| crystal | space group | system | experiment | theory | remark | result |
|---|---|---|---|---|---|---|
| Heusler YPd2Sb | - | recoil-free γ-ray resonance absorption by antimony-121 | - | r2SCAN | - | chemical isomer shift of antimony with respect to InSb 1.52 mm/s; eQV_zz(Sb) 0.00 mm/s |
| CuAu | Pm-3m | - | CuAu (P4/mmm): volume 14.39 Å³/atom (diffraction) | r2SCAN | - | mean atomic volume 14.5 Å³ per atom |
| NaF(100) on Na2HgO2(001), fit 2 | - | - | - | r2SCAN+rVV10 | - | work of separation 0.904 J/m^2; shortest distance across the interface 2.20 angstrom; interface dipole (ID) 1.07 eV |
| orthorhombic BaY2CoO5 | Pnma | - | - | r2SCAN+U | - | hull distance 0.0 meV per atom; D_calc 6.06 g/cm3 |
| tetragonal SrZnGa3 | I-4m2 | - | - | r2SCAN | - | mean atomic volume 20.4 Å³ per atom |
| HfH2S | R3m | at 600 K | - | r2SCAN | - | phonon thermal conductivity 11 W/(m K); lattice contribution to thermal conductivity in the isotopically pure limit 11 W/(m K); κph with boundary scattering for 100 nm grains 7.5 W/(m K); lattice component of thermal diffusivity 3.9 mm²/s; volumetric heat capacity at constant volume 2.93 MJ/(m³ K); specific-heat-weighted anharmonic phonon linewidth in percent of frequency 3.9 |
| triclinic C6H10BrNO2 | P-1 | - | - | HSE06+D3 | - | D_calc 1.809 g/cm3; mean nearest-neighbour distance 1.171 angstrom; unit cell dimension a 5.925 angstrom; b lattice parameter 6.436 angstrom; unit-cell edge length c 11.54 angstrom; mean first-shell distance ⟨R⟩ for the Br site 1.975 angstrom |
| orthorhombic La3Zn3In2 | Cmcm | - | - | r2SCAN | - | rigidity modulus 28.6 GPa; modulus of elasticity in tension 72.7 GPa; Poisson's ratio 0.27; D_calc 6.73 g/cm3; incompressibility K 52.7 GPa; AU 0.45 |
| Rb3Tl3As2 | Cmcm | - | - | r2SCAN+rVV10 | - | interband imaginary permittivity ε″ at 0.5 eV 8.3; interband imaginary permittivity ε″ at 0.75 eV 11; interband imaginary permittivity ε″ at 1 eV 6.9; interband imaginary permittivity ε″ at 1.25 eV 6.0; interband imaginary permittivity ε″ at 1.5 eV 6.6; interband imaginary permittivity ε″ at 2 eV 8.9 |
| cubic HfTi3CN3 | Pm-3m | - | - | PET-OMAD-S (machine-learned potential) | - | Hill shear modulus 168.2 GPa; VRH Young's modulus 412.5 GPa; C11 562.0 GPa; C12 95.44 GPa; C44 134.8 GPa; Poisson's ratio (Voigt–Reuss–Hill average) 0.226 |
| monoclinic W2GaC | Cm | - | - | PBEsol | - | mean atomic volume 13.0 Å³ per atom |
| triclinic C7H7LaN2O8 | P-1 | conduction-band electrons | - | HSE06+SOC | The electrons are so heavy that they may hop rather than move in bands, which the calculation assumes | S (300 K, doping 1e+18 cm⁻³) -691 uV/K; S (300 K, doping 1e+19 cm⁻³) -493 uV/K; S (300 K, doping 1e+20 cm⁻³) -294 uV/K; S (300 K, doping 1e+21 cm⁻³) -90 uV/K |
| MgH2(100) on Ag2SiS3(001) | - | - | - | r2SCAN+rVV10 | - | work of separation 0.650 J/m^2; shortest distance across the interface 1.80 angstrom; interface dipole (ID) -0.226 eV |
| rhombohedral RhRuF6 | R-3 | - | - | r2SCAN | - | √⟨u²⟩ per Cartesian component for Rh at 298 K 0.074 angstrom; √⟨u²⟩ per Cartesian component for Ru at 298 K 0.073 angstrom; √⟨u²⟩ per Cartesian component for F at 298 K 0.102 angstrom |
| In0.6Zn0.27Ga0.13O1.365 glass | - | - | - | r2SCAN+rVV10 | a learned potential made the glass; this method failed its lab check; its conductivities tend to be low | Allen-Feldman thermal conductivity at 300 K 0.773 W/(m K); Dth at 300 K 0.304 mm²/s |
| cubic TiV2Ru | F-43m | - | - | r2SCAN+SOC | - | mean atomic volume 13.8 Å³ per atom |
| Zr0.37Al0.34Ta0.29O1.975 glass | - | - | - | r2SCAN+rVV10 | a learned potential made the glass | material density 5.74 g/cm3 |
| 3R beta-CuSCN | R3m | - | CuSCN (Pbca): volume 16.53 Å³/atom (diffraction) | r2SCAN+rVV10 | - | mean atomic volume 16.6 Å³ per atom |
| tetragonal Rb2OsO2Br4 | I4/mmm | - | - | r2SCAN+rVV10 | - | hole effective mass in the ab plane 1.5 m_e |
| monoclinic GaSnS3 | P21 | - | - | r2SCAN+rVV10 | - | calculated electronic band gap Eg with SOC included 0.00 eV |
| monoclinic BaAg2F5 | C2/m | - | - | r2SCAN+rVV10 | - | Ag 4d projected DOS at the Fermi level (states/eV per Ag atom) 0.52; Ba 5d projected DOS at the Fermi level (states/eV per Ba atom) 0.007; F 2p projected DOS at the Fermi level (states/eV per F atom) 0.11 |
| trigonal Fe2Si | P-3m1 | cobalt dissolved at low concentration | - | r2SCAN | it replaces Fe | solution energy at the solubility limit 0.10 eV; solute misfit volume 0.4 Å³ per solute atom; solute magnetic moment 0.9 μB |
| monoclinic Co2Pd7Te6 | C2 | double counting: fixed, bands: r2scan, kelvin: 600 | - | r2SCAN+DMFT at 600 K with a fixed double counting, paramagnetic | - | Eg (DMFT, paramagnetic) 0.0 eV; largest long-time local moment (z component, paramagnetic DMFT) 0.67 μB; maximum root-mean-square z component of the instantaneous local moment in DMFT 1.55 μB |
| bixbyite In2O3 | Ia-3 | Zn dopant on an In site paired with a Zn dopant on an In site | - | HSE06 | the host may rearrange around Zn_In–Zn_In(+2); shallow levels aren't counted | most positive stable net charge 2 e |
| monoclinic KCOF3 | P21/c | - | - | DD-RSH-CAM | - | calculated smallest vertical gap relative to the band gap Eg, both from DD-RSH-CAM 0.00 eV |
| monoclinic ZnAs2F8 | C2/c | - | - | HSE06 | - | calculated band-gap energy 6.43 eV |
| Na3TcCl7 | Cm | - | - | r2SCAN+rVV10 | - | hole effective mass along the b axis 30 m_e |
| TaVPt14 | P4/mmm | - | - | r2SCAN | - | nearest-neighbour bond length d(V–Pt) 2.73 angstrom; closest Pt–Pt contact distance 2.74 angstrom; nearest-neighbour bond length d(Ta–Pt) 2.74 angstrom |
| CoSi on Si(001), with segregated Ir | - | - | - | r2SCAN | - | specific interfacial energy 1.15 J/m^2 |
| cubic BN | - | vacant B site paired with an O dopant on a N site | - | r2SCAN | - | (0/+1) level relative to the valence band maximum 0.08 eV; (−1/0) level relative to the valence band maximum 1.68 eV; (−2/−1) level relative to the valence band maximum 2.44 eV |
| wurtzite AlN | P63mc | Ca on Al's site next to Sc on Al's site | - | PBE0 | - | (0/+1) level relative to the valence band maximum 0.84 eV; (−1/0) level relative to the valence band maximum 1.38 eV |
| orthorhombic ScAlN2 | Pna21 | - | - | r2SCAN | - | rigidity modulus 67 GPa; modulus of elasticity in tension 178 GPa |